SnAsO₅H in #2 was studied in DFT (r2SCAN), where its quadrupole coupling size (As) equals 28.0 MHz and its highest NQR line (As) equals 14.1 MHz.
SnHg3STe3 in P3m1 was studied in SevenNet-l3i5 (machine-learned potential), where its formation energy equals -0.2 eV per atom.
P21/m HfSe3(001) on Pnma BaCO3(101) was studied in r2SCAN+rVV10 with HSE06 band edges, where its valence offset (film less substrate) equals 0.97 eV and its conduction offset (film less substrate) equals -4.47 eV.
Within r2SCAN+U+rVV10, BiI3-type FeCl₃ (at 600 K) is found to have a frequency below which heat is carried in 100 nm grains (50%) of 53 cm-1 and a frequency below which heat is carried in 100 nm grains (90%) of 139 cm-1.
Within DFT (r2SCAN), Zn₄Cu₄Pt in #139 is found to have an interband ε2 (0.5 eV) of 111, an interband ε2 (0.75 eV) of 37, an interband ε2 (1 eV) of 15, an interband ε2 (1.25 eV) of 8.7, an interband ε2 (1.5 eV) of 6.6 and an interband ε2 (2 eV) of 6.6.
the aluminum antimonide (110)/copper indium telluride (110) heterointerface was studied in r2SCAN+rVV10, where its valence offset (film less substrate) equals -0.23 eV.
Within DFT (r2SCAN), InCdMoF₆ in #149 is found to have a lowest optical phonon at the zone centre (negative if imaginary) of 51.88 cm⁻¹.
A neutral missing zinc atom in SnIn₂ZnP₄ in #121 (Zn-rich) was studied in DFT (r2SCAN), where its unrelaxed formation energy equals 3.68 eV and its change of net moment equals 0.0 μB.
Within r2SCAN+SOC, chalcostibite CuSbS₂ in #62 (remark: The undoped crystal's own electrons and holes change the coefficient by 10 μV/K or more up to 10¹⁹ per cm³ at 900 K, and the second set's often at heavier doping and lower temperature too. Those values, of which some even have their sign reversed, hang on the gap, and on giving electrons and holes the same relaxation time. r2SCAN usually makes a gap too narrow) is found to have a undoped conductivity over relaxation time (600 K) of 0.0014 ×10¹⁸ per Ω m s and a undoped conductivity over relaxation time (900 K) of 0.060 ×10¹⁸ per Ω m s.
PuSrBa₂O₆ in #14 was studied in r2SCAN shifted to the HSE06 gap, where its onset of direct absorption at 1 per μm equals 3.71 eV, its calculated onset above band gap equals 0.89 eV, its onset of direct absorption at 10 per μm equals 4.30 eV, its direct absorption at 589 nm equals 0.00 per μm and its efficiency of an ideal solar cell 0.5 μm thick by direct absorption equals 1.7 %.
Within DFT (r2SCAN), AuBi₂O₅ in #130 is found to have a volume of 14 Å³ per atom. When AuBi2O5 (P4/ncc) is measured, the volume is 14.17 Å³/atom (diffraction).
Al₉Pd₃Y in #155 was studied in DFT (r2SCAN), where its unscreened plasma energy of free electrons equals 3.51 eV, its least unscreened plasma energy over polarisations equals 3.30 eV, its lowest plasmon equals 15.67 eV, its sunlight absorbed by an opaque piece equals 47 %, its daylight through a 10 nm film equals 20 % and its width of hyperbolic range equals 0.00 eV.
AlFeSm₃S₇ in #173 was studied in DFT (r2SCAN), where its elastic constant (C11) equals 107 GPa, its elastic constant (C12) equals 43.4 GPa, its elastic constant (C13) equals 49.2 GPa, its elastic constant (C33) equals 94.6 GPa and its elastic constant (C44) equals 36.0 GPa.
CaGa2As2 in R-3m was studied in r2SCAN+SOC (remark: The undoped crystal's own electrons and holes change the coefficient by 10 μV/K or more up to 10¹⁹ per cm³ at 600 K and up to 10¹⁹ at 900 K, and the second set's often at heavier doping and lower temperature too. Those values hang on the gap, and on giving electrons and holes the same relaxation time. r2SCAN usually makes a gap too narrow. HSE06 gives these bands a gap of 0.38 eV), where its undoped Seebeck coefficient with scattering by density of states (300 K) equals 288 μV/K, its undoped Seebeck coefficient with scattering by density of states (600 K) equals 160 μV/K and its undoped Seebeck coefficient with scattering by density of states (900 K) equals 119 μV/K.
Within DFT (r2SCAN), VNiPt2 in I4/mmm is found to have an interband ε2 (3 eV) of 23 and an interband ε2 (5 eV) of 7.1.
A strontium atom occupying a potassium lattice site in NaKC₂ in #62 (1 in 8) was studied in TM, where its net spin moment of the cell equals 0.994 μB and its largest spin moment on one atom equals 0.093 μB.
Sc2FePt in P4/mmm was studied in DFT (r2SCAN), where its permittivity at 633 nm (ε1) equals -3.4 and its permittivity at 633 nm (ε2) equals 14.
a-SiAlOxNy (Si:Al = 79:21, O:N = 79:21) was studied in r2SCAN+rVV10 (remark: a learned potential made the glass), where its harmonic heat capacity (100 K) equals 0.229 J/(g K), its harmonic heat capacity (150 K) equals 0.385 J/(g K), its harmonic heat capacity (200 K) equals 0.521 J/(g K), its harmonic heat capacity (250 K) equals 0.636 J/(g K), its harmonic heat capacity (300 K) equals 0.733 J/(g K) and its harmonic heat capacity (400 K) equals 0.878 J/(g K).
Within r2SCAN+rVV10 with HSE06 band edges, Fm-3m CoSi2(110) on C2/m Zn2V2O7(021) (remark: this method failed a lab check: a barrier's change between two metals on one substrate) is found to have an electron barrier of 0.43 eV and a hole barrier of 3.02 eV.
Zr₄CaO₉ in #12 was studied in DFT (r2SCAN), where its formation energy equals -3.6 eV per atom.
Within r2SCAN+rVV10, SnNaP in #186 is found to have a gap slope with pressure of -29.6 meV/GPa, a calculated gap slope with log volume of 1.00 eV, a calculated least direct gap slope with log volume of -3.72 eV and a hydrostatic bulk modulus of 33.9 GPa.
Within r2SCAN+rVV10, ZnGdCsSe₃ in #63 is found to have an elastic constant (C44) of 8.9 GPa, an elastic constant (C55) of 24.0 GPa and an elastic constant (C66) of 17.6 GPa.
Cu₂YTlF₈ in #97 was studied in DFT (r2SCAN), where its energy above hull equals 37 meV/atom, its cohesive energy equals 4.46 eV/atom, its density equals 5.52 g/cm³ and its formation energy with spin-orbit coupling equals -2.696 eV/atom.
Within DFT (LDA), TiRu3C in Pm-3m is found to have a calculated band gap of 0.0 eV.
Within PET-OMat-S (machine-learned potential), Al₄B₂As₃Sb₃ in #156 is found to have a lowest optical phonon at the zone centre (negative if imaginary) of 29.89 cm⁻¹.
Within DFT (PBEsol), In4NP2As in R3m (at 6 GPa) is found to have a density of states within about 0.2 eV of the Fermi level of 0.082 states/eV per atom.
Ag₈Te₃Se in #1 was studied in r2SCAN+SOC (remark: The undoped crystal's own electrons and holes change the coefficient by 10 μV/K or more up to 10¹⁹ per cm³ at 600 K and up to 10²⁰ at 900 K, and the second set's often at heavier doping and lower temperature too. Those values, of which some even have their sign reversed, hang on the gap, and on giving electrons and holes the same relaxation time. r2SCAN usually makes a gap too narrow. HSE06 gives these bands a gap of 0.56 eV), where its undoped conductivity over relaxation time (300 K) equals 0.0067 ×10¹⁸ per Ω m s, its undoped conductivity over relaxation time (600 K) equals 0.32 ×10¹⁸ per Ω m s and its undoped conductivity over relaxation time (900 K) equals 1.3 ×10¹⁸ per Ω m s.
Within hybrid DFT (HSE06), the oxygen self-interstitial in brownmillerite In₂Ba₂O₅ (remark: further charges may be stable) is found to have a transition level above valence band (0/-1) of 0.57 eV, a transition level below conduction band (0/-1) of 1.61 eV, a transition level above valence band (-1/-2) of 0.68 eV and a transition level below conduction band (-1/-2) of 1.50 eV.
Within r2SCAN with HSE06 band edges, O on N's site in Mg2NF in I41/amd (in the growth that favours it most) is found to have a formation energy with Fermi level at valence band top (charge +1) of -1.70 eV, a formation energy with Fermi level at valence band top (charge 0) of 1.86 eV and a formation energy with Fermi level at valence band top (charge -1) of 6.20 eV.
Within r2SCAN+U+rVV10, CuRb₂Br₄ in #123 is found to have a field gradient Vzz (Rb) of 1.26 ×10²¹ V/m², a field gradient's asymmetry (Rb) of 0.76, a quadrupole coupling size (Rb) of 4.08 MHz, a highest NQR line (Rb) of 2.23 MHz, a field gradient Vzz (Cu) of -5.28 ×10²¹ V/m² and a field gradient's asymmetry (Cu) of 0.00.
Within hybrid DFT (HSE06), CaGa in Pnma is found to have a volume of 27 Å³ per atom.
SnNbZr₂ in #123 was studied in DFT (r2SCAN), where its mean Bader basin volume (Zr) equals 17.3 Å³, its mean Bader basin volume (Nb) equals 23.0 Å³ and its mean Bader basin volume (Sn) equals 27.3 Å³.